DFT results

Task: estimate the r2SCAN+U result for Li2TiO3 (space group Immm).
Answer: modulus of rigidity 97 GPa and Young's modulus 235 GPa

Task: estimate the the relaxation of a second structure type (r2SCAN) result for NaZnAs (space group P4/nmm).
Answer: DFT energy gap shift ΔEg on adopting the C1_b (half-Heusler) structure -0.58 eV and volumetric change ΔV/V on adopting the C1_b (half-Heusler) structure 1.1 %

Task: estimate the r2SCAN result for Cu₂ZrSn₂S₅ (space group C2/m).
Answer: second-order elastic constant C11 53.3 GPa, second-order elastic constant C12 29.1 GPa, second-order elastic constant C13 16.1 GPa, second-order elastic constant C22 118 GPa, second-order elastic constant C23 18.9 GPa and second-order elastic constant C33 106 GPa

Q: What does r2SCAN give for Ti₃Mn₄Al (space group P4/mmm)?
A: The max. atomic-sphere spin moment ms is 3.09 μ_B.

Task: estimate the LDA result for trimanganese silicide (space group Fm3̄m).
Answer: electronic density of states near the Fermi level (within about 0.4 eV) 1.118 states/eV per atom, spin polarization near EF 47.33 % and largest on-site spin moment 1.816 μ_B
Experimentally, Mn3Si (Fm-3m) has an ordered moment of 1.72 μB (single crystal, for Mn, single-crystal neutron diffraction).

Q: What does HSE06 give for AuSi₄Sb₂ (space group C2/m) ((001)-plane biaxial strain: +1%)?
A: The calculated bandgap is 0.00 eV.

Task: estimate the r2SCAN+U result for Ni₃OF₅ (space group Pm).
Answer: minimum nickel–oxygen bond distance d_min 1.91 Å and minimum nickel–fluorine bond distance d_min 1.98 Å

Task: estimate the r2SCAN+rVV10 result for Ba₂AuGaN (space group P2₁/m).
Answer: average volume per atom 26.2 Å³ per atom

Q: What does HSEsol give for YWN3 (space group C2/c)?
A: The calculated minimum direct energy gap is 3.481 eV.

Q: What does r2SCAN+U give for BiMn₂O₂(AsO₄) (space group Pnma)?
A: The magnetization M is 0.00 μB per atom.

Q: What does r2SCAN+rVV10 with HSE06 band edges give for the NbSe₃(001)/CsHgF₃(100) interface (remark: this method failed a lab check: a barrier's change between two metals on one substrate)?
A: The Ec − EF at the interface is 0.35 eV and the EF − Ev at the interface is 1.98 eV.

Task: estimate the r2SCAN result for Y₂OSe₂ (space group Pnma).
Answer: modulus of rigidity 33.8 GPa, Young's modulus 87.9 GPa, transverse contraction ratio 0.30, calculated density 5.31 g/cm3, bulk modulus B 72.9 GPa and universal anisotropy index A^U 0.49

Q: What does HSE06 give for a vacancy–P defect pair (V_In–P_In) in cubic indium phosphide (space group F4̄3m) (remark: P_In–v_In can rearrange into a lower defect)?
A: The μ_spin(q = 0) is 1 μ_B and the μ_spin(q = -1) is 0 μ_B.

Q: What does r2SCAN give for cadmium chromium sulfide thiospinel?
A: The spin magnetic moment μS on the chromium atom is 2.80 μ_B.
When CdCr2S4 (Fd-3m) is measured, the ordered moment is 3 μB (normal cubic spinel, single crystal, for Cr, 2 K, SQUID magnetometry).

Q: What does r2SCAN shifted to the HSE06 gap give for FrK2F3 (space group P-3m1)?
A: The ordinary-ray index of refraction at a wavelength of 589 nm is 1.50 and the n (E ∥ c, λ = 589 nm) is 1.49.

Task: estimate the PET-OMAD-S (machine-learned potential) result for Ti₂SnN (space group R3̄m).
Answer: enthalpy of formation -1.23 eV per atom